Calculated properties

## cesium silver yttrium bromide (Cs₂AgYBr₆) (Fm-3m, No. 225)
r²SCAN+rVV10 results
volume per atom: 34.7 Å3/atom

## lithium nickel oxide (LiNiO₂) (P-1, No. 2)
r²SCAN+U+rVV10 results
volume per atom: 8.2 Å3/atom

## rubidium lithium tungsten chloride (Rb₂LiWCl₆) (P4/mmm, No. 123)
r²SCAN+U+rVV10 results
volume per atom: 25.8 Å3/atom

## hcp Li (P6₃/mmc, No. 194), +3% strain applied along the [0001] axis
PBEsol results
volume per atom: 20.8 Å3/atom
measured: unstrained Li (P63/mmc): volume = 21.34 Å³/atom (78 K, diffraction)

## wulfenite (PbMoO₄) (I4₁/a, No. 88)
r2SCAN results
volume per atom: 15.0 Å3/atom
measured: volume = 14.90 Å³/atom (diffraction)

## LuGaI (P-3m1)
r²SCAN+rVV10 results
volume per atom: 27.2 Å3/atom

## Co2S7 (P21/m)
r²SCAN+rVV10 results
volume per atom: 17.9 Å3/atom

## LiZrNi2H6 (P4/mmm)
PBEsol results
volume per atom: 7.3 Å3/atom

## MgHfH4 (P4/mmm)
r2SCAN results
volume per atom: 8.6 Å3/atom

## LiZn2BO4 (Pmn21)
r2SCAN results
volume per atom: 9.5 Å3/atom

## BaGaGeH (P3m1, No. 156)
r²SCAN+rVV10 results
volume per atom: 21.0 Å3/atom

## PbReO₄I (P3m1, No. 156)
r²SCAN+rVV10 results
volume per atom: 19.2 Å3/atom